Calculated properties

compound, symmetry, expt., theory, remark, result
Ag3PdF6, P21/c, -, r2SCAN meta-GGA, -, maximum magnetic moment on an individual atom 0.63 μB; net magnetization 0.08 T; energy advantage of parallel spin alignment over the best alternative arrangement 2 meV per magnetic atom
Ca2MgFeSi4O12, C2, -, r²SCAN+U, -, maximum magnetic moment on an individual atom 3.47 μB; net magnetization 0.00 T; energy advantage of parallel spin alignment over the best alternative arrangement -1 meV per magnetic atom
Fe2OCl4, C2/m, -, r²SCAN+U+rVV10, -, maximum magnetic moment on an individual atom 3.58 μB; net magnetization 0.00 T; energy advantage of parallel spin alignment over the best alternative arrangement -195 meV per magnetic atom
η-Mn3N2, -, "ordered moment 3.4 μB (for Mn, 11 K, neutron powder diffraction)", r2SCAN meta-GGA, -, maximum magnetic moment on an individual atom 3.39 μB; net magnetization 0.00 T; modulus of the electron spin polarization P(E_F) 0.00 %; energy advantage of parallel spin alignment over the best alternative arrangement -263 meV per magnetic atom
CuSnO3, Ibca, -, r²SCANh, -, maximum magnetic moment on an individual atom 0.74 μB; net magnetization 0.00 T; energy advantage of parallel spin alignment over the best alternative arrangement -4 meV per magnetic atom
CuMoO4, P-1, -, r²SCAN+U, -, maximum magnetic moment on an individual atom 0.72 μB; net magnetization 0.00 T; energy advantage of parallel spin alignment over the best alternative arrangement -2 meV per magnetic atom
Mg6VO8, Fm-3m, -, r2SCAN meta-GGA, -, maximum magnetic moment on an individual atom 0.77 μB; net magnetization 0.00 T; energy advantage of parallel spin alignment over the best alternative arrangement -2 meV per magnetic atom
BiCoNbO5, Pbam, -, r²SCAN+U, -, maximum magnetic moment on an individual atom 2.59 μB; net magnetization 0.00 T; energy advantage of parallel spin alignment over the best alternative arrangement -0.6 meV per magnetic atom
Y2Fe3Ir, R-3m, -, r2SCAN meta-GGA, -, maximum magnetic moment on an individual atom 2.82 μB; net magnetization 0.76 T; modulus of the electron spin polarization P(E_F) 41 %; energy advantage of parallel spin alignment over the best alternative arrangement 129 meV per magnetic atom
Sr2IrO5, Pna21, -, r²SCAN+rVV10, -, maximum magnetic moment on an individual atom 1.04 μB; net magnetization 0.00 T; energy advantage of parallel spin alignment over the best alternative arrangement -36 meV per magnetic atom
Sr7CrTa4V4O24, P222, -, r²SCAN+U, -, maximum magnetic moment on an individual atom 3.28 μB; net magnetization 0.00 T; energy advantage of parallel spin alignment over the best alternative arrangement -8 meV per magnetic atom
CuGeO3, Pmma, -, HSE06 hybrid DFT, the magnetic order is undecided, maximum magnetic moment on an individual atom 0.76 μB; net magnetization 0.00 T